Computed values

Rb2Zn2AsSb (space group P-6m2) was studied in DFT (LDA), where its average volume per atom equals 29 A^3/atom.
Within DFT-r2SCAN, cubic Hf6Sn2C (space group Fm-3m) is found to have a bulk elastic modulus of 136 GPa.
tetragonal CaMg2Cu3 (space group P4/mmm) was studied in DFT-PBEsol, where its bulk elastic modulus equals 61 GPa.
orthorhombic YAg7Ga5 (space group Imm2) was studied in DFT-r2SCAN, where its bandwidth of hyperbolic dispersion equals 0.00 eV and its average interband ε₂ between 800 and 2500 nm equals 64.
Within CAM-B3LYP, tetragonal AgAlS2 (space group P-4m2) is found to have a computed bandgap of 5.6 eV. When AgAlS2 (I-42d) is measured, the band gap is 3.13 eV (single crystal, room-temperature gap).
Ag2FeSnS4 (space group Fmm2) (-2% biaxial strain in the (001) plane) was studied in DFT-PBEsol, where its average volume per atom equals 22 A^3/atom. Experiment gives unstrained Ag2FeSnS4 (I-42m) a volume of 22.57 Å³/atom (diffraction).
Within DFT-PBEsol, orthorhombic Ta3Cd (space group Cmmm) is found to have a speed of sound (shear waves, polycrystal) of 1.899 km s⁻¹ and a θ_D from the mean sound velocity of 242.2 K.
trigonal Ga5AlAs4N2 (space group P3m1) was studied in PET-OMAD-S (machine-learned potential), where its lowest ω_opt(Γ) (< 0 if imaginary) equals 38.08 cm-1.
Within DFT-r2SCAN, monoclinic FeZr2S4 (space group Cm) is found to have a mean Fe Bader volume of 12.4 Å^3, a mean Zr Bader volume of 12.8 Å^3 and a mean S Bader volume of 25.4 Å^3.
monoclinic K2UO2Br4 (space group C2/m) was studied in r2SCAN+rVV10, where its ΔE_hull equals 0.0 meV atom⁻¹, its cohesive energy E_c equals 4.38 eV per atom, its crystallographic density D_x equals 4.39 g/cm3 and its heat of formation with spin-orbit effects included equals -2.219 eV per atom.
Within DFT-r2SCAN, A15 Nb3Sn (-2% uniaxial strain along [111]) (remark: doubtful) is found to have a ΔE vs. the undeformed cell of 1.284 meV atom⁻¹.
Within DFT-r2SCAN, tetragonal Y2Pd3AgGe4 (space group P-4m2) is found to have a formation energy per atom of -0.7 eV per atom.